First-principles data

DFT (r2SCAN) gives Sn3ZnCa2 (space group P63/mmc) a shear modulus of elasticity of 27.5 GPa, an E-modulus of 68.2 GPa, a Poisson ratio of 0.24, a ρ of 5.03 g/cm3, a B of 39.4 GPa and a universal anisotropy of 0.61. DFT (r2SCAN) predicts that FeLu6Sb2 (space group P-62m) has a shear modulus of elasticity of 43.7 GPa, an E-modulus of 108 GPa, a Poisson ratio of 0.24, a ρ of 9.94 g/cm3, a B of 68.9 GPa and a universal anisotropy of 0.32. DFT (r2SCAN) predicts that Al2Ni9Nb (space group P4/mmm) has a shear modulus of elasticity of 104 GPa, an E-modulus of 267 GPa, a Poisson ratio of 0.29, a ρ of 8.27 g/cm3, a B of 212 GPa and a universal anisotropy of 0.85. DFT (r2SCAN) gives Ta3Co5 (space group Cmcm) a shear modulus of elasticity of 80 GPa and an E-modulus of 212 GPa. DFT (r2SCAN) predicts that AlGaCuLa (space group R3m) has a shear modulus of elasticity of 46.9 GPa, an E-modulus of 116 GPa, a Poisson ratio of 0.24, a ρ of 5.88 g/cm3, a B of 73.9 GPa and a universal anisotropy of 1.1. DFT (r2SCAN) gives AlBe2LiTe4 (space group I-42m) a shear modulus of elasticity of 26 GPa and an E-modulus of 65 GPa. r²SCAN+rVV10 gives SnIr2Sr2 (space group Immm) a shear modulus of elasticity of 39 GPa and an E-modulus of 101 GPa. DFT (r2SCAN) predicts that AlAu5Mg (space group P4/mmm) has a shear modulus of elasticity of 27.1 GPa, an E-modulus of 75.7 GPa, a Poisson ratio of 0.40, a ρ of 13.8 g/cm3, a B of 122 GPa and a universal anisotropy of 0.86. DFT (r2SCAN) predicts that RhNi2Sb (space group P4/mmm) has a shear modulus of elasticity of 84.6 GPa, an E-modulus of 222 GPa, a Poisson ratio of 0.32, a ρ of 10.5 g/cm3, a B of 200 GPa and a universal anisotropy of 0.11. DFT (r2SCAN) predicts that β-sodium gallate has a shear modulus of elasticity of 35 GPa and an E-modulus of 91 GPa. DFT (r2SCAN) predicts that CaBi2PdO6 (space group R3) has a shear modulus of elasticity of 21.8 GPa, an E-modulus of 60.8 GPa, a Poisson ratio of 0.40, a ρ of 7.81 g/cm3, a B of 93.2 GPa and a universal anisotropy of 8.9. DFT (r2SCAN) gives HfB12 (hafnium dodecaboride) (space group Fm-3m) a shear modulus of elasticity of 215 GPa and an E-modulus of 497 GPa. r²SCAN+rVV10 gives C8H8N2O2S4Zn (space group P-1) a shear modulus of elasticity of 5.4 GPa, an E-modulus of 14.3 GPa, a Poisson ratio of 0.31, a ρ of 1.98 g/cm3, a B of 11.7 GPa and a universal anisotropy of 2.9. DFT (r2SCAN) predicts that Li2O (space group Fm-3m) has a shear modulus of elasticity of 76.0 GPa, an E-modulus of 177 GPa, a Poisson ratio of 0.16, a ρ of 2.08 g/cm3, a B of 87.1 GPa and a universal anisotropy of 0.23. In experiments on it, the Young's modulus is 140 GPa (ceramic), the density is 2013 kg/m³ (298 K) and the bulk modulus is 82 GPa (300 K, from elastic constants by inelastic neutron scattering). DFT (r2SCAN) gives Pd2NiSc3 (space group P4/mmm) a shear modulus of elasticity of 43.3 GPa, an E-modulus of 116 GPa, a Poisson ratio of 0.34, a ρ of 6.57 g/cm3, a B of 119 GPa and a universal anisotropy of 0.03. DFT (r2SCAN) gives TiScGe (space group P4/nmm) a shear modulus of elasticity of 64.3 GPa, an E-modulus of 160 GPa, a Poisson ratio of 0.24, a ρ of 4.93 g/cm3, a B of 104 GPa and a universal anisotropy of 0.89.